DFT results

## K5AuP2 (P63/mmc)
DFT (PBE) results
enthalpy of formation: -0.40 eV atom⁻¹

## TiAgAl2 (P4/mmm)
DFT (PBEsol) results
D(E) averaged from about 0.2 eV below to about 0.2 eV above E_F: 0.484 states/eV per atom
average Fermi velocity: 4.573 10⁵ m/s
Voigt–Reuss–Hill shear modulus: 65.08 GPa
Young's modulus E in the Hill approximation: 165.3 GPa
C11: 192.1 GPa
C12: 78.95 GPa

## CrFe₄LiO₈ (C2/m, No. 12)
r2SCAN+U results
D_calc: 4.75 g cm⁻³
energy relative to competing phases: 4 meV/atom

## SnGeSi(1 0 0) surface (C2/m, No. 12), 18.6 Å layer with hydrogen surface passivation
HSEsol results
calculated direct band gap: 1.167 eV

## MgCa₂TeO₆ (R3̄, No. 148)
a hybrid's calculation of manganese's light (HSE06 ΔSCF on r2SCAN+U's structure, scaled to measurement) results
Mn²⁺ emission energy: 1.90 eV

## ordered K₁.₂₅Na₀.₇₅S (P4̄3m, No. 215)
PET-OMAD-S (machine-learned potential) results
cell volume per atom: 29.4 Å3/atom

## Au₂V₃LiH₄ (P4/mmm, No. 123)
r2SCAN meta-GGA results
total magnetic moment per atom: 0.00 μ_B/atom

## TlTaNiS3 (Cmcm)
r2SCAN+rVV10 results
D_calc: 7.80 g cm⁻³
cohesive energy: 4.99 eV atom⁻¹
total DOS at the Fermi energy: 0.186 per eV per atom

## ThCeO₄ (R3̄m, No. 166)
r2SCAN+rVV10 results
total magnetic moment per atom: 0.00 μ_B/atom

## tantalum dihydride (TaH₂) (P6₃mc, No. 186)
DFT (PBEsol) results
minimum optical phonon frequency at q = 0: 117 cm^-1
ω_max(Γ) without LO-TO splitting: 1532 cm^-1
vibrational frequency of hydrogen moving in phase with its own copies: 1252 cm^-1

## ordered Ge₀.₂₅Si₀.₇₅ (P4̄m2, No. 115), (110) biaxial strain, ε = +3.6%
PET-OMAD-S (machine-learned potential) results
elastic strain energy: 20.47 meV/atom
mean biaxial stress (tension positive): 4.209 GPa

## M-type lutetium orthotantalate
DFT (PBE) results
D_calc: 9.54 g cm⁻³
energy relative to competing phases: 9 meV/atom
cohesive energy: 7.34 eV atom⁻¹
expt.: LuTaO4 (phase not stated): density = 9.75 g/cm³

## Li3MgB5 (P-3m1)
r2SCAN meta-GGA results
cell volume per atom: 11.2 Å3/atom

## SrAgAsO4 (Cmcm)
a calculation of effective masses (r2SCAN on HSE06's structure, without spin-orbit coupling) results
smallest principal effective mass of holes: 0.96 m_e
largest principal effective mass of holes: 7.41 m_e
energy separation between the highest and second-highest valence bands at the VBM k-point: 0.00 eV
smallest r2SCAN-calculated vertical energy difference between the electron band and the next band near the CB edge: 2.43 eV
smallest energy separation to the next band among states near the valence band maximum: 0.00 eV

## In₄Tl₄PdAc₂ (P4/mmm, No. 123)
r2SCAN meta-GGA results
enthalpy of formation: -0.44 eV atom⁻¹

## AgCsTeBr (P4/nmm, No. 129)
PBEsol, at 300 K with vibrations results
finite-temperature volume V at 300 K (DFT-PBEsol, vibrations included): 35.85 Å3/atom

## TlPdYb (P6̄2m, No. 189)
PBEsol, Reuss's bound at 300 K results
PBEsol-calculated K_Reuss at 300 K: 71 GPa

## AlSr₂SbO₆ (C2/m, No. 12)
r2SCAN meta-GGA results
cell volume per atom: 11.7 Å3/atom

## lithium scandium oxide (LiScO₂) (I4₁/amd, No. 141)
r2SCAN meta-GGA results
phonon-renormalised electron mass (Fröhlich polaron): 1.216 m_e
Fröhlich α_e: 2.51
binding energy of the large electron polaron: 207.2 meV
average LO phonon energy: 81 meV
high-frequency dielectric constant ε_∞ used in the polaron model: 3.94
total (electronic + ionic) dielectric constant used for polaron modeling: 23.0

## VAlB4 (Pmmm)
r2SCAN meta-GGA results
maximum local magnetic moment: 0.90 μ_B
net magnetization: 0.00 T
unsigned degree of spin polarisation at E_F: 0.0 %
E(lowest non-FM order) − E(FM): -61.6 meV per magnetic atom

## InB₂N₂P (P3m1, No. 156)
r2SCAN meta-GGA results
enthalpy of formation: -0.17 eV atom⁻¹

## SnPb (P4/mmm, No. 123)
DFT (PBEsol) results
total magnetic moment per atom: 0.00 μ_B/atom

## CsCuTe2 (Pmmm)
r2SCAN meta-GGA results
enthalpy of formation: -0.57 eV atom⁻¹

## 2H-carborundum (P6₃mc, No. 186)
PET-MAD-S 1.6+D3(BJ) (machine-learned potential) results
lowest optical phonon frequency at Γ (imaginary shown as negative): 261.3 cm^-1
lattice thermal conductivity at 300 K, averaged over x, y and z: 498.1 W/m-K
lattice thermal conductivity perpendicular to the c axis at 300 K: 531.5 W/m-K
c-axis phonon thermal conductivity κ_ph at T = 300 K: 431.3 W/m-K
orientation-averaged phonon thermal conductivity at 300 K for isotopically pure material: 549.4 W/m-K
expt.: SiC (4H, P63mc): thermal conductivity = 345 W/(m K) (single crystal, along c, 300 K, semi-insulating); SiC (6H, P63mc): thermal conductivity = 4.9 W/(cm K) (in the basal plane, 298 K); SiC (phase not stated): thermal conductivity = 5 W/(cm K) (approximate)